1. HfZr3O8 (I-42m), v(O) defect, 8i site at (0.25, 0.25, 0.1): r2SCAN with HSE06 band edges (remark: further charges may be stable) (0/+2) defect level above the top of the valence band 4.51 eV, (0/+2) defect level below the bottom of the conduction band 1.31 eV
2. CaPdSi3 (I4mm): DFT (r2SCAN) lightness in the CIE L*a*b* color space 74, CIE 1976 a* coordinate 3, CIELAB b* -6, CIELAB chroma C* 7
3. Y4RuAg3 (P4/mmm): DFT (r2SCAN) per-atom electron population of the occupied Y(4d) states 2.1, normalized first moment of the occupied Y 4d projected density of states about E_F -1.92 eV, per-atom electron population of the occupied Ru(4d) states 7.5, normalized first moment of the occupied Ru 4d projected density of states about E_F -1.78 eV, per-atom electron population of the occupied Ag(4d) states 9.7, normalized first moment of the occupied Ag 4d projected density of states about E_F -5.28 eV
4. NiP2O7 (P21): r2SCAN+U Ni-projected mean phonon frequency 353 cm^-1, P-projected mean phonon frequency 609 cm^-1, O-projected mean phonon frequency 533 cm^-1
5. BaTiSeS2 (C2221): DFT (r2SCAN) (remark: elastically unstable) elastic stiffness C11 85.6 GPa, elastic stiffness C12 29.3 GPa, elastic stiffness C13 15.8 GPa, elastic stiffness C22 78.5 GPa, elastic stiffness C23 19.9 GPa, elastic stiffness C33 106 GPa
6. Ima2 Ba2In2O5(100) on Fm-3m KCl(100): r2SCAN+rVV10 minimum interfacial distance 2.44 Å
7. Fe2ZrF8 (C2/m): hybrid DFT (HSE06) calculated bandgap energy 3.76 eV
8. Y3Pd2Cu (P21/m): DFT (r2SCAN) per-atom electron population of the occupied Y(4d) states 2.0, normalized first moment of the occupied Y 4d projected density of states about E_F -2.09 eV, per-atom electron population of the occupied Pd(4d) states 9.3, normalized first moment of the occupied Pd 4d projected density of states about E_F -3.50 eV, per-atom electron population of the occupied Cu(3d) states 9.7, normalized first moment of the occupied Cu 3d projected density of states about E_F -3.21 eV
9. CsKNa2Li12Si4O16 (I4/m): DFT (r2SCAN) elastic stiffness C16 -7.1 GPa
10. (H3O)SO3F (Pnma): r2SCAN+rVV10 mean atoms-in-molecules (AIM) basin volume for H 1.3 Å^3, mean atoms-in-molecules (AIM) basin volume for S 3.5 Å^3, mean atoms-in-molecules (AIM) basin volume for O 16.4 Å^3, mean atoms-in-molecules (AIM) basin volume for F 14.7 Å^3
11. CuMn3F8 (P1): r2SCAN+U G 36 GPa, modulus of elasticity in tension 97 GPa
12. Zr3GeO8 (Pmmm): DSH calculated smallest valence-to-conduction band gap at the same k-point 4.132 eV
13. A-type yttrium(III) oxide, vanadium-on-yttrium substitution: hybrid DFT (HSE06) (+1/+2) defect level above the top of the valence band 1.82 eV, (+1/+2) defect level below the bottom of the conduction band 3.93 eV, (0/+1) defect level above the top of the valence band 2.49 eV, (0/+1) defect level below the bottom of the conduction band 3.26 eV, (-1/0) defect level above the top of the valence band 4.35 eV, (-1/0) defect level below the bottom of the conduction band 1.39 eV
14. tetradymite-type Sb2Te2Se (R-3m): vdW-DF-cx total magnetic moment per atom 0.00 μB per atom
15. Na2CuVSe4 (C2), neutral Va(Cu) defect, at the Cu-rich extreme: r2SCAN+rVV10 E_f 1.36 eV
16. Hf2TaCu (P4/mmm): DFT (PBEsol) B_0 145 GPa
17. CdSiAsP (Cc), holes: r2SCAN + SOC maximum power factor divided by relaxation time at 300 K 22 ×10¹⁰ W/(m K² s), maximum power factor divided by relaxation time at 600 K 48 ×10¹⁰ W/(m K² s), maximum power factor divided by relaxation time at 900 K 63 ×10¹⁰ W/(m K² s)
18. α-hafnium metal: DFT (r2SCAN) average linear coefficient of thermal expansion (CTE) at 100 K 5.2 ppm/K, average linear coefficient of thermal expansion (CTE) at 200 K 6.1 ppm/K, average linear coefficient of thermal expansion (CTE) at 300 K 6.4 ppm/K, average linear coefficient of thermal expansion (CTE) at 400 K 6.5 ppm/K, average linear coefficient of thermal expansion (CTE) at 500 K 6.5 ppm/K, average linear coefficient of thermal expansion (CTE) at 700 K 6.6 ppm/K [measured: linear thermal expansion coefficient 5.9 10⁻⁶/K (polycrystal, 298 K, CRC Handbook value)]
19. C16H12K2O6 (P21/c): r2SCAN+rVV10 minimum H–C interatomic distance 1.08 Å, minimum C–O interatomic distance 1.26 Å, NN C–C separation 1.38 Å, minimum K–O interatomic distance 2.62 Å
20. Sr2BiI (R-3m): r2SCAN shifted to the HSE06 gap + SOC calculated E_onset − E_g 0.22 eV, direct absorption onset at α = 10 μm⁻¹ 1.93 eV, 589 nm absorption coefficient due to k-conserving transitions 13 per μm, limiting efficiency of a 0.5-micrometre-thick solar cell based on the direct absorption spectrum 27.6 %
21. C26H22CuN4O10 (P-1): hybrid DFT (HSE06) maximum absolute local magnetic moment on Cu (atomic-sphere integration) 0.75 μB
22. C9H8ClN9O6 (P-1): r2SCAN+rVV10 principal component of the electric field gradient at the chlorine site -2.90 ×10²¹ V/m², quadrupole asymmetry parameter for chlorine 0.96, magnitude of C_Q(Cl) 5.72 MHz, highest Cl NQR frequency 3.27 MHz
23. zinc monoxide: GW (G0W0 from r2SCAN) renormalisation factor Z at the valence-band maximum 0.75, quasi-particle pole strength at the conduction band bottom 0.82
24. CeMgTcN3 (P21/m): DFT (r2SCAN) principal component of the electric field gradient at the magnesium site 1.53 ×10²¹ V/m², quadrupole asymmetry parameter for magnesium 0.38, magnitude of C_Q(Mg) 7.35 MHz, highest Mg NQR frequency 2.15 MHz, principal component of the electric field gradient at the technetium site 8.68 ×10²¹ V/m², quadrupole asymmetry parameter for technetium 0.23